Computed values

Within r²SCAN, orthorhombic calcium tantalum oxynitride (Pmc21) is found to have a ΔE_f of -2.67 eV/atom.
Within optPBE-vdW, hexagonal ZnCuLa2Si2 (P-6m2) (remark: doubtful: it includes the strain energy of another functional's geometry) is found to have a ΔE_f of -0.62 eV/atom.
monoclinic ordered Ba0.5Ca0.5Mg2SbBi (Cm) was studied in PET-OMAD-S (machine-learned potential), where its ΔE_f equals -0.67 eV/atom.
In experiments on Sb2S3 (Pnma), the formation enthalpy is -36 kcal/mol (298 K). Within LDA, stibnite antimony trisulfide (remark: doubtful: it includes the strain energy of another functional's geometry) is found to have a ΔE_f of -0.37 eV/atom.
monoclinic CrTlGeSe3 (P21/m) was studied in r2SCAN+rVV10, where its ΔE_f equals -0.56 eV/atom.
trigonal TaBS (P-3m1) was studied in r²SCAN, where its ΔE_f equals -1.02 eV/atom.
As measured, TlMg (Pm-3m) has a formation enthalpy of -12 kcal/mol (298 K). B2 TlMg was studied in r²SCAN, where its ΔE_f equals -0.03 eV/atom.
monoclinic Ni2CoPt6Cd3 (C2/m) was studied in r²SCAN, where its ΔE_f equals -0.17 eV/atom.
Within r²SCAN, rhombohedral Fe9Zr2Y (R-3m) is found to have a ΔE_f of -0.12 eV/atom.
Within PET-OMat-S (machine-learned potential), VHf3S4Te4 (P3m1) (remark: doubtful: it includes the strain energy of another functional's geometry) is found to have a ΔE_f of -1.06 eV/atom.
tetragonal CoZrGe2 (P4/nmm) was studied in r²SCAN, where its ΔE_f equals -0.52 eV/atom.
Within LDA, tetragonal Bi3Mg4K2Cs2Sb (I4mm) is found to have a ΔE_f of -0.61 eV/atom.
Within LDA, monoclinic ordered Ba2Zn0.5Cd0.5As2 (Cm) (remark: doubtful: it includes the strain energy of another functional's geometry) is found to have a ΔE_f of -0.96 eV/atom.
monoclinic TlKTeSe4 (Cm) was studied in LDA, where its ΔE_f equals -0.40 eV/atom.
Within HSE06, Ti3(AsO4)4 (Fd-3) is found to have a ΔE_f of -1.97 eV/atom.
triclinic Mn2Li3O5 (P-1) was studied in r2SCAN+U, where its ΔE_f equals -2.16 eV/atom.
In experiments on NaNO3 (R-3c), the formation enthalpy is -470 kJ/mol (at 298 K, from a table of selected values). rhombohedral sodium nitrate (R32) was studied in r²SCAN, where its ΔE_f equals -1.00 eV/atom.
Within LDA, Au8Sn (I4/mmm) (remark: doubtful: it includes the strain energy of another functional's geometry) is found to have a ΔE_f of 0.02 eV/atom.
Within OFR2, cubic GaRh7 (Fm-3m) (remark: doubtful: it includes the strain energy of another functional's geometry) is found to have a ΔE_f of -0.16 eV/atom.
rhombohedral GaAuSe2 (R-3m) was studied in r²SCAN, where its ΔE_f equals -0.34 eV/atom.
Within r2SCAN+U, trigonal FeYbTeO6 (P-31c) is found to have a ΔE_f of -2.06 eV/atom.
Within r2SCAN+rVV10, orthorhombic Bi3In3La2 (Pmmm) is found to have a ΔE_f of -0.64 eV/atom.
rhombohedral BaGeS2O8 (R-3m) was studied in PBEsol, where its ΔE_f equals -1.84 eV/atom.
Within LDA, trigonal GaFe2 (P-3m1) is found to have a ΔE_f of -0.13 eV/atom.